Compound, Symmetry, System, measured, Method, Remark, Result
Co2BaGe2, Fddd, -, -, r²SCAN, -, plasma frequency 2.66 eV; rms Fermi velocity 3.41 ×10⁵ m/s; resistivity times mean free path 25.2 ×10⁻¹⁶ Ω m²; lowest plasma frequency 1.87 eV; highest plasma frequency 3.27 eV; resistivity times mean free path along best axis 17.5 ×10⁻¹⁶ Ω m²
CuPt4Ni4, I4/mmm, -, -, r²SCAN, -, "electrons per atom (filled shells, Ni 3d) 8.7; band centre from the Fermi level (filled shells, Ni 3d) -2.19 eV; electrons per atom (filled shells, Pt 5d) 9.0; band centre from the Fermi level (filled shells, Pt 5d) -3.67 eV; electrons per atom (filled shells, Cu 3d) 9.7; band centre from the Fermi level (filled shells, Cu 3d) -2.79 eV"
SnMgTe2, P3m1, -, -, r2SCAN+rVV10, -, "band centre from the valence band top (filled shells, Te 5p) -2.43 eV"
Ga2Y, P6/mmm, -, -, r²SCAN, -, root-mean-square Fermi velocity 7.03 10⁵ m/s; plasma frequency along a 5.05 eV; plasma frequency along b 5.05 eV; plasma frequency along c 4.18 eV
HfS2, R-3m, "Ta-on-Hf substitution (Ta_Hf), growth conditions most conducive to defect formation", -, r2SCAN+rVV10 with HSE06 band edges, further charges may be stable, formation energy with Fermi level in mid gap 0.24 eV
PdCl5, P-1, -, -, r2SCAN+rVV10, -, energy above hull 50 meV/atom; cohesive energy 2.29 eV/atom; density 3.28 g/cm³
Ti4C3O, R-3m, -, -, GGA-PBEsol, -, volume 9.9 Å³/atom
Pu2LaTl3Te6, C2/m, -, -, r2SCAN+rVV10, -, "electrons per atom (filled shells, Tl 6s) 1.9; band centre from the valence band top (filled shells, Tl 6s) -4.71 eV; electrons per atom (filled shells, Tl 6p) 1.0; electrons per atom (filled shells, La 5d) 1.8; electrons per atom (filled shells, La 4f) 0.2; band centre from the valence band top (filled shells, La 4f) -1.31 eV"
gamma-MgH2, Pbcn, -, -, Boltzmann equation in r2SCAN, -, "share of the lattice thermal conductivity that is tunnelling between modes at 300 K by the Boltzmann equation in r2SCAN 1.01 %; ratio of the best direction's lattice thermal conductivity to the worst's at 300 K by the Boltzmann equation in r2SCAN 1.31; lattice thermal conductivity in its worst direction at 300 K by the Boltzmann equation in r2SCAN 17.85 W/(m K); mean width of the phonons, as a share of their frequency, at 300 K by the Boltzmann equation in r2SCAN 0.97 %; mean lattice thermal conductivity in r2SCAN at 300 K 20.4 W/(m K)"
Mo6Ga2N9, P-62m, -, -, r²SCAN, -, formation energy -0.45 eV/atom
Fe2Co5Ni5, C2/m, -, -, r²SCAN, -, energy of the cheapest swap of two unlike atoms -0.04 eV
VZrB2, Amm2, -, -, r²SCAN, -, elastic constant (C11) 490 GPa; elastic constant (C12) 72.9 GPa; elastic constant (C13) 103 GPa; elastic constant (C22) 364 GPa; elastic constant (C23) 138 GPa; elastic constant (C33) 324 GPa
GeO2, Pna21, -, "GeO2 (P42/mnm): static permittivity 14.5 (single crystal, in the basal plane, infrared reflectance)", r²SCAN, -, static dielectric constant 5.1
ErTbGeBr2, P3m1, -, -, r2SCAN+rVV10, -, nearest neighbours (Er–Ge) 2.83 Å; nearest neighbours (Tb–Ge) 2.85 Å; nearest neighbours (Er–Br) 2.92 Å; nearest neighbours (Tb–Br) 2.95 Å
Al2Ca3O6, I4/mmm, "La-on-Ca substitution (La_Ca), 4e site at (0, 0, 0.18), most favorable growth conditions for the defect", -, r2SCAN with HSE06 band edges, -, formation energy with Fermi level at valence band top (charge +1) -2.70 eV; formation energy with Fermi level at valence band top (charge -1) 4.85 eV
MoCuBa2O6, I4/mmm, -, -, r2SCAN+U, -, energy above hull 12 meV/atom; density 6.57 g/cm³
PtRb2As, Cmcm, -, -, r2SCAN+rVV10, -, volume 29.3 Å³/atom
Ca3BN3, P63/m, -, -, r²SCAN, -, rms displacement along one axis at 298 K (Ca) 0.080 Å; rms displacement along one axis at 298 K (B) 0.076 Å; rms displacement along one axis at 298 K (N) 0.081 Å
Sn3Pt2RuLa3, P-62m, -, -, r²SCAN, -, interband ε2 (0.5 eV) 33; interband ε2 (0.75 eV) 19; interband ε2 (1 eV) 18; interband ε2 (1.25 eV) 19; interband ε2 (1.5 eV) 21; interband ε2 (2 eV) 17
Ag3AsO4, P-43n, "Cu-on-As substitution (Cu_As), 1 out of 4", -, r²SCAN, doubtful, density of states within about 0.4 eV of the Fermi level 0.369 states/eV per atom; net spin moment of the cell 4.002 μB; largest spin moment on one atom 0.929 μB
TiKBr3, P1, -, -, r2SCAN+U+rVV10, -, shear modulus 7.3 GPa; Young's modulus 18.9 GPa; Poisson ratio 0.30; density 3.59 g/cm³; hydrostatic bulk modulus 15.7 GPa; universal anisotropy index 0.09
TlNbO3, P4mm, -, -, CAM-B3LYP, -, calculated band gap 5.95 eV
ordered PbSi0.5Ge0.5O3, Fm-3m, -, -, HSE06, -, volume 10.7 Å³/atom
ordered Ga0.25Sc0.25In0.5N, Cm, (100) in-plane biaxial strain of -2%, -, MACE-MPA-0 (machine-learned potential), -, lowest optical phonon at the zone centre (negative if imaginary) 106.1 cm⁻¹